Na2BaCd2Sn2 (R-3m)
functional: r²SCAN
hull distance: 0.0 meV/atom
cohesive energy: 2.29 eV per atom
density of states at the Fermi energy: 0.12 per eV per atom
band value of the electronic specific heat coefficient: 1.96 mJ/(mol K²)
crystallographic density Dx: 5.10 g/cm³
heat of formation with spin-orbit effects included: -0.457 eV per atom

Ti6NO (R-3)
functional: PBEsol+DMFT
electronic specific heat coefficient: 12.552 mJ/(mol K²)

Ni5Ir (C2/m)
functional: r²SCAN
hull distance: 15 meV/atom
cohesive energy: 5.06 eV per atom
density of states at the Fermi energy: 1.11 per eV per atom
band value of the electronic specific heat coefficient: 15.66 mJ/(mol K²)
crystallographic density Dx: 11.9 g/cm³
heat of formation with spin-orbit effects included: 0.003 eV per atom

Pd3Ge (Pnma)
functional: r²SCAN
hull distance: 0.0 meV/atom
cohesive energy: 4.48 eV per atom
density of states at the Fermi energy: 0.19 per eV per atom
band value of the electronic specific heat coefficient: 1.76 mJ/(mol K²)
crystallographic density Dx: 10.74 g/cm³

Sc2AuAlC (P4/mmm)
functional: r²SCAN
hull distance: 65 meV/atom
cohesive energy: 5.21 eV per atom
density of states at the Fermi energy: 0.53 per eV per atom
band value of the electronic specific heat coefficient: 6.30 mJ/(mol K²)
crystallographic density Dx: 6.72 g/cm³
heat of formation with spin-orbit effects included: -0.686 eV per atom

Sc2PdCuAl4 (Amm2)
functional: r²SCAN
hull distance: 0.0 meV/atom
cohesive energy: 4.46 eV per atom
density of states at the Fermi energy: 0.30 per eV per atom
band value of the electronic specific heat coefficient: 5.60 mJ/(mol K²)
crystallographic density Dx: 4.56 g/cm³

Na3Li3Fe2F12 (Ia-3d)
functional: r2SCAN+U
molar heat capacity at constant volume at 50 K: 72 J/(mol K)
molar heat capacity at constant volume at 100 K: 198 J/(mol K)
molar heat capacity at constant volume at 200 K: 346 J/(mol K)
molar heat capacity at constant volume at 298 K: 414 J/(mol K)
molar heat capacity at constant volume at 600 K: 474 J/(mol K)
molar heat capacity at constant volume at 1000 K: 490 J/(mol K)

MoMn4Ir (F-43m)
functional: r²SCAN
hull distance: 284 meV/atom
cohesive energy: 4.24 eV per atom
density of states at the Fermi energy: 0.75 per eV per atom
band value of the electronic specific heat coefficient: 10.62 mJ/(mol K²)
crystallographic density Dx: 11.03 g/cm³
heat of formation with spin-orbit effects included: 0.038 eV per atom

cubic Laves phase LaAl2 (Fd-3m)
functional: r²SCAN
hull distance: 0.0 meV/atom
cohesive energy: 4.25 eV per atom
density of states at the Fermi energy: 0.62 per eV per atom
band value of the electronic specific heat coefficient: 4.38 mJ/(mol K²)
crystallographic density Dx: 4.76 g/cm³
measured: Sommerfeld coefficient = 11.01 mJ/(mol K²) (from the low-temperature heat capacity, on a polycrystal), density = 4.74 g/cm³ (X-ray density)

FeThBr (P-3m1)
functional: r2SCAN+rVV10
hull distance: 0.0 meV/atom
cohesive energy: 5.10 eV per atom
density of states at the Fermi energy: 0.34 per eV per atom
band value of the electronic specific heat coefficient: 2.40 mJ/(mol K²)
crystallographic density Dx: 7.73 g/cm³
heat of formation with spin-orbit effects included: -0.847 eV per atom

β-TaON (P21/c)
functional: r2SCAN, quasi-harmonic to first order, at constant pressure, with the electrons' part, if any
heat capacity at constant pressure at 300 K (r2SCAN): 53.4 J/(mol K)

melt-quenched amorphous Ge39Te22Se20Sb19
functional: r2SCAN+rVV10
remark: a learned potential made the glass
lattice vibrational entropy at 300 K: 5.22 k_B per atom
zero-point vibrational energy: 23.1 meV/atom

Rb3Cu2FeCl9 (P-3m1)
functional: r2SCAN+U
density of states at the Fermi energy: 0.14 per eV per atom
band value of the electronic specific heat coefficient: 5.0 mJ/(mol K²)
crystallographic density Dx: 3.53 g/cm³

CsKNaSb (P-3m1)
functional: r2SCAN+rVV10
molar heat capacity at constant volume at 50 K: 60.4 J/(mol K)
molar heat capacity at constant volume at 100 K: 86.0 J/(mol K)
molar heat capacity at constant volume at 200 K: 96.0 J/(mol K)
molar heat capacity at constant volume at 298 K: 98.0 J/(mol K)
molar heat capacity at constant volume at 600 K: 99.2 J/(mol K)
molar heat capacity at constant volume at 1000 K: 99.6 J/(mol K)

melt-quenched amorphous In0.87Zn0.13O1.435
functional: r2SCAN+rVV10
remark: a learned potential made the glass
lattice vibrational entropy at 300 K: 2.73 k_B per atom
zero-point vibrational energy: 59.1 meV/atom

Na2EuGe6O14 (C2)
functional: r²SCAN
hull distance: 9 meV/atom
cohesive energy: 4.94 eV per atom
density of states at the Fermi energy: 0.19 per eV per atom
band value of the electronic specific heat coefficient: 10.1 mJ/(mol K²)
crystallographic density Dx: 4.95 g/cm³

NiPt3Ge (Pnma)
functional: r²SCAN
hull distance: 63 meV/atom
cohesive energy: 5.36 eV per atom
density of states at the Fermi energy: 0.57 per eV per atom
band value of the electronic specific heat coefficient: 6.70 mJ/(mol K²)
crystallographic density Dx: 16.45 g/cm³
heat of formation with spin-orbit effects included: -0.220 eV per atom

Ta5B6 (Cmmm)
functional: r²SCAN
300 K volume: 10.73 Å^3/atom
ρ(300 K): 13.64 g/cm³
static-lattice bulk modulus: 304 GPa
bulk modulus (0 K): 298 GPa
bulk modulus (300 K): 296 GPa
Cp(300 K): 201 J/(mol K)
measured: volume = 10.61 Å³/atom (diffraction)

BaIn3Sn (Cmcm)
functional: r²SCAN
hull distance: 17 meV/atom
cohesive energy: 2.97 eV per atom
density of states at the Fermi energy: 0.27 per eV per atom
band value of the electronic specific heat coefficient: 3.15 mJ/(mol K²)
crystallographic density Dx: 6.40 g/cm³
heat of formation with spin-orbit effects included: -0.476 eV per atom

ZnZr6N3 (P2_1/m)
functional: r²SCAN
hull distance: 75 meV/atom
cohesive energy: 6.23 eV per atom
density of states at the Fermi energy: 0.44 per eV per atom
band value of the electronic specific heat coefficient: 10.5 mJ/(mol K²)
crystallographic density Dx: 6.80 g/cm³

Cu2InBS4 (I-4)
functional: PET-OMAD-S (machine-learned potential)
mean coefficient of linear thermal expansion at T = 300 K: 7.497 ppm/K
mode-averaged Grüneisen parameter at T = 300 K: 1.004
CP(T = 300 K): 171.76 J/(mol K)
S_298.15: 221.28 J/(mol K)

AgPN2 (I-42d)
functional: r²SCAN
molar heat capacity at constant volume at 50 K: 15.6 J/(mol K)
molar heat capacity at constant volume at 100 K: 29.6 J/(mol K)
molar heat capacity at constant volume at 200 K: 50.8 J/(mol K)
molar heat capacity at constant volume at 298 K: 66.0 J/(mol K)
molar heat capacity at constant volume at 600 K: 86.8 J/(mol K)
molar heat capacity at constant volume at 1000 K: 94.4 J/(mol K)

Sr4TiOsO8 (Cmmm)
functional: r²SCAN
hull distance: 18 meV/atom
cohesive energy: 5.87 eV per atom
density of states at the Fermi energy: 0.23 per eV per atom
band value of the electronic specific heat coefficient: 7.7 mJ/(mol K²)
crystallographic density Dx: 6.17 g/cm³
heat of formation with spin-orbit effects included: -2.828 eV per atom

Mg2Au8Sb (C2/m)
functional: r²SCAN
hull distance: 76 meV/atom
cohesive energy: 3.27 eV per atom
density of states at the Fermi energy: 0.30 per eV per atom
band value of the electronic specific heat coefficient: 7.7 mJ/(mol K²)
crystallographic density Dx: 14.5 g/cm³
heat of formation with spin-orbit effects included: -0.231 eV per atom

Sc2VRu5B2 (P4/mbm)
functional: r²SCAN
hull distance: 0.0 meV/atom
cohesive energy: 6.28 eV per atom
density of states at the Fermi energy: 0.64 per eV per atom
band value of the electronic specific heat coefficient: 15.0 mJ/(mol K²)
crystallographic density Dx: 8.54 g/cm³

La2RhIr3P4 (P-4m2)
functional: r²SCAN
hull distance: 8 meV/atom
cohesive energy: 6.00 eV per atom
density of states at the Fermi energy: 0.50 per eV per atom
band value of the electronic specific heat coefficient: 11.8 mJ/(mol K²)
crystallographic density Dx: 10.53 g/cm³
heat of formation with spin-orbit effects included: -1.167 eV per atom

Mg2TaNbN4 (P2/m)
functional: r²SCAN
hull distance: 105 meV/atom
cohesive energy: 5.87 eV per atom
density of states at the Fermi energy: 0.28 per eV per atom
band value of the electronic specific heat coefficient: 5.28 mJ/(mol K²)
crystallographic density Dx: 7.55 g/cm³
heat of formation with spin-orbit effects included: -1.248 eV per atom

PtNi2Si4 (R-3m)
functional: PBEsol+DMFT
electronic specific heat coefficient: 4.494 mJ/(mol K²)

Sr2Ca4Sb3F2 (I4/mmm)
functional: r2SCAN+rVV10
hull distance: 57 meV/atom
cohesive energy: 4.08 eV per atom
density of states at the Fermi energy: 0.45 per eV per atom
band value of the electronic specific heat coefficient: 11.7 mJ/(mol K²)
crystallographic density Dx: 4.17 g/cm³
heat of formation with spin-orbit effects included: -1.993 eV per atom

Ni5Cu2SiB2 (P4/mbm)
functional: r²SCAN
hull distance: 82 meV/atom
cohesive energy: 5.04 eV per atom
density of states at the Fermi energy: 0.41 per eV per atom
band value of the electronic specific heat coefficient: 9.7 mJ/(mol K²)
crystallographic density Dx: 7.93 g/cm³

YPdCu (Cmcm)
functional: r²SCAN
hull distance: 48 meV/atom
cohesive energy: 4.63 eV per atom
density of states at the Fermi energy: 0.55 per eV per atom
band value of the electronic specific heat coefficient: 3.87 mJ/(mol K²)
crystallographic density Dx: 7.70 g/cm³

La4Ag2N (C2/m)
functional: r²SCAN
hull distance: 13 meV/atom
cohesive energy: 4.35 eV per atom
density of states at the Fermi energy: 0.69 per eV per atom
band value of the electronic specific heat coefficient: 11.34 mJ/(mol K²)
crystallographic density Dx: 6.89 g/cm³